DFT results

When Li2CN2 [R-3] is calculated with r2SCAN, the magnetic moment is 0.00 μB/atom.

When Gd2 Ge2 O7 [P-1] is calculated with r2SCAN, the magnetic moment is 0.00 μB/atom.

We ran r2SCAN on Li1 O6 Rh1 Si2 [C2/c] and found that its magnetic moment is 0.00 μB/atom.

When Ca1 F8 Na2 Pu1 [I-4m2] is calculated with r2SCAN+U, the magnetic moment is 0.33 μB/atom.

We ran HSEsol on eta-Ti4Ni2O and found that its magnetic moment is 0.46 μB/atom.

We ran r2SCAN+rVV10 on Cs2Cu2CrTe4 [C2/m] and found that its magnetic moment is 0.32 μB/atom.

We ran revPBE+D3 on Ce7 Ni3 [P63mc] (remark: it relaxed far from the starting structure) and found that its magnetic moment is 0.00 μB/atom.

We ran r2SCAN on C1 Th1 [P3m1] and found that its magnetic moment is 0.00 μB/atom.

When MnIn(BF4)2 [P-3m1] is calculated with r2SCAN+U, the magnetic moment is 0.00 μB/atom.

We ran r2SCAN+rVV10 on Ce1 Np3 S8 Tl3 [R-3m] and found that its magnetic moment is 0.80 μB/atom.

We ran r2SCAN on VPt5P [P4/mmm] and found that its magnetic moment is 0.30 μB/atom.

We ran r2SCAN on MnPd2Ag [P4/mmm] (at 16 GPa) and found that its magnetic moment is 1.12 μB/atom.

We ran HSE06 on O12 Sn5 Ti1 [P-421m] and found that its magnetic moment is 0.00 μB/atom.

When Cr1 In1 Zr2 [P4/mmm] is calculated with r2SCAN, the magnetic moment is 0.18 μB/atom.

We ran r2SCAN on a (1 1 0)-oriented surface of Mo1 Ni1 O4 [Cmcm] (14.1 Å film) and found that its magnetic moment is 0.33 μB/atom.

We ran r2SCAN on Sc3GaO6 [P1] and found that its magnetic moment is 0.00 μB/atom.

We ran r2SCAN on Co6 Ir1 Pt1 [P-6m2] and found that its magnetic moment is 1.56 μB/atom.

When a (11-20)-oriented surface of Co3 Ru1 [P-6m2] (7.7 Å film) is calculated with HISS, the magnetic moment is 1.85 μB/atom.

We ran r2SCAN+rVV10 on Br10 Na1 Pu4 [I4/m] and found that its magnetic moment is 1.53 μB/atom.

When full-Heusler Co2FeGa is calculated with r2SCAN0, the magnetic moment is 1.75 μB/atom. When it is measured, the saturation moment per atom is 1.26 μB.

When B5 C1 N4 [Immm] is calculated with r2SCAN, the magnetic moment is 0.00 μB/atom.

When LaSn [Pnma] is calculated with r2SCAN, the magnetic moment is 0.00 μB/atom.

We ran PBE0 on KFeO2 [Pbca] (remark: in its own antiferromagnetic order) and found that its magnetic moment is 0.00 μB/atom.

We ran r2SCAN on Co3Ni4Pd [R-3m] and found that its magnetic moment is 1.11 μB/atom.

We ran r2SCAN+rVV10 on Ni1 Te5 Ti2 [C2/m] (remark: the magnetic order is undecided) and found that its magnetic moment is 0.02 μB/atom.

We ran r2SCAN+U on Cl8 Cu1 K2 U1 [P2/m] and found that its magnetic moment is 0.08 μB/atom.

When AlTiSe3 [P21/m] is calculated with HSE06+D3 (remark: the magnetic order is undecided), the magnetic moment is 0.20 μB/atom.

When a thin (001)-oriented layer of Mn1 Si2 (about 15 Å thick) is calculated with PBEsol+SOC, the magnetic moment is 0.15 μB/atom.

We ran r2SCAN on Mn4NiPt3 [I4/mmm] and found that its magnetic moment is 0.00 μB/atom.

We ran r2SCAN on a (1 1 0)-oriented surface of Co1 Pd1 Pt4 [P4/mmm] (7.7 Å film) and found that its magnetic moment is 0.55 μB/atom.

When Sc6ZrSn [P4/mmm] is calculated with r2SCAN, the magnetic moment is 0.00 μB/atom.

When Ga2 Ge1 O5 [Imm2] is calculated with r2SCAN, the magnetic moment is 0.00 μB/atom.